{"formula": "RbMgCuC4", "sg": "I-4m2, No. 119", "xc": "r2SCAN", "density [g/cm³]": 1.80, "energy above competing phases [meV/atom]": 668, "cohesive energy [eV/atom]": 4.66}
{"formula": "NaSn4(PO4)3", "sg": "R3c, No. 161", "xc": "r2SCAN+rVV10", "formation energy [eV/atom]": -2.10}
{"formula": "BeCdZnTe3", "sg": "P3m1, No. 156", "xc": "LDA", "calculated band gap [eV]": 1.05}
{"formula": "TaNbCCl2", "sg": "P3m1", "xc": "r2SCAN+rVV10", "net magnetic moment [μB/atom]": 0.00}
{"formula": "RbHgScSe3", "sg": "Cmcm", "case": "gap: own, wavelength: 2000, thickness: 500", "xc": "r2SCAN+rVV10 with independent particles and r2SCAN+rVV10's gap", "electronic permittivity by independent particles": 7.28}
{"formula": "TiNbC2", "sg": "P63/mmc, No. 194", "xc": "PBEsol", "density [g/cm³]": 6.55, "states at Fermi level [per eV per atom]": 0.53}
{"formula": "Mn3Re2O12", "sg": "R-3, No. 148", "xc": "r2SCAN", "largest atomic moment [μB]": 3.73, "magnetisation [T]": 0.00, "lead of parallel spins over the best other order [meV per magnetic atom]": -34}
{"formula": "CaO2H2", "sg": "Pmn21", "xc": "PBE", "formation energy [eV/atom]": -1.82, "measured": "CaO2H2 (rhombic): formation enthalpy -235.8 kcal/mol"}
{"formula": "ordered LaAs0.25P0.75", "sg": "Pm-3m, No. 221", "case": "temperature: 300, doping: 20", "xc": "PBEsol", "complexity factor with 10²⁰ electrons per cm³ at 300 K": 6.7, "complexity factor with 10²⁰ holes per cm³ at 300 K": 4.5}
{"formula": "La2NiO3(OH)F", "sg": "Ama2, No. 40", "xc": "r2SCAN+U", "largest atomic moment [μB]": 1.66, "magnetisation [T]": 0.00, "lead of parallel spins over the best other order [meV per magnetic atom]": -76}
{"formula": "AgCuI2", "sg": "I-42d, No. 122", "xc": "r2SCAN+rVV10", "volume [Å³/atom]": 30.4}
{"formula": "Sr2FeVO6", "sg": "Fm-3m, No. 225", "xc": "r2SCAN", "calculated least direct gap [eV]": 1.24}
{"formula": "ordered Mg0.5Cd0.5Te", "sg": "P-4m2, No. 115", "xc": "r2SCAN+rVV10", "density [g/cm³]": 4.79, "cohesive energy [eV/atom]": 2.81}
{"formula": "Sc3FeAl3Si2", "sg": "P-62m, No. 189", "xc": "PBE", "density [g/cm³]": 3.63, "cohesive energy [eV/atom]": 4.74, "states at Fermi level [per eV per atom]": 0.30}
{"formula": "cubic BN doped with beryllium to a concentration of 10^18.5 cm⁻³ and grown at 1600 °C, anion share 1 and a hydrogen pressure of 10^0 bar", "xc": "Our DFT code (r2SCAN)", "remark": "hydrogen from H2 or its compound with the anion, whichever gives it the lower chemical potential", "log10 of the holes per cm³": 17.82, "supersaturation [eV]": -0.835}
{"formula": "CaZrCoSi", "sg": "P4/nmm, No. 129", "xc": "r2SCAN", "remark": "the magnetic order is undecided", "net magnetic moment [μB/atom]": 0.31}
{"formula": "La2Ni2I", "sg": "I4/mmm, No. 139", "xc": "r2SCAN", "density [g/cm³]": 6.87, "energy above competing phases [meV/atom]": 258, "cohesive energy [eV/atom]": 4.20, "states at Fermi level [per eV per atom]": 0.57}
{"formula": "molybdenite (MoS2)", "sg": "P63/mmc, No. 194", "xc": "HSE06", "calculated band gap [eV]": 1.41}
{"formula": "Mn3CoAs2", "sg": "P4/nmm, No. 129", "xc": "r2SCAN", "density [g/cm³]": 7.02, "cohesive energy [eV/atom]": 3.71, "states at Fermi level [per eV per atom]": 0.43}
{"formula": "CsKCu2O2", "sg": "Amm2, No. 38", "xc": "r2SCAN+rVV10", "energy above competing phases [meV/atom]": 45}
{"formula": "AgGe2SbTe4", "sg": "R-3m, No. 166", "xc": "r2SCAN", "volume [Å³/atom]": 27.8}
{"formula": "HfMoN", "sg": "P3m1, No. 156", "xc": "PET-OMat-S (machine-learned potential)", "lowest optical phonon at the zone centre (negative if imaginary) [cm⁻¹]": 111.9}
{"formula": "CuAu-ordered CuAlS2(001) slab", "case": "against: water", "xc": "HSE06, with the vacuum from r2SCAN+rVV10", "surface ionisation energy by HSE06 [eV]": 5.47, "surface electron affinity by HSE06 [eV]": 2.54}
{"formula": "β-Pt2Si", "xc": "r2SCAN", "formation energy [eV/atom]": -0.65, "measured": "Pt2Si (I4/mmm): formation enthalpy -190 kJ/mol (298.15 K, calorimetry)"}
{"formula": "Ca3AsCl3", "sg": "I4132, No. 214", "xc": "r2SCAN", "calculated Kane energy of the transition across the least direct gap [eV]": 0.31}
{"formula": "ordered Hf0.5Ti1.5N", "sg": "Amm2, No. 38", "xc": "PBEsol", "phonon-limited resistivity at 300 K [μΩ cm]": 25.3}
{"formula": "AlSb with 10% AlAs, doped with 10^19.7 cm⁻³ Si and 10^19.5 cm⁻³ Te, grown at 900 °C with anion share 0", "xc": "VASP (PBEsol)", "log10 of the holes per cm³": 19.26, "log10 of the solubility per cm³": 19.94, "supersaturation [eV]": -0.138}
{"formula": "Y3CuAu2", "sg": "P-3m1, No. 164", "xc": "PBEsol", "formation energy [eV/atom]": -0.65}
{"formula": "ordered K0.25Li0.75Br", "sg": "Pm-3m, No. 221", "xc": "r2SCAN", "remark": "doubtful: the cell and its end members may not have kept one structure", "energy of mixing from LiBr and KBr in the Fm-3m structure [meV/atom]": 131.5}
{"formula": "ZrGeO4", "sg": "Pmn21, No. 31", "xc": "PBE", "static dielectric constant": 24.1}
{"formula": "CaNH", "sg": "Cmcm", "xc": "PBE", "net magnetic moment [μB/atom]": 0.00}
{"formula": "CuAu-type NaBi", "xc": "PBEsol", "logarithmic mean energy of the phonons that couple [meV]": 4.8, "London penetration depth without defects [nm]": 37, "coherence length without defects [nm]": 351, "spread of the superconducting gap over the Fermi surface [%]": 163, "product of λ and the phonons' mean square energy [meV²]": 33}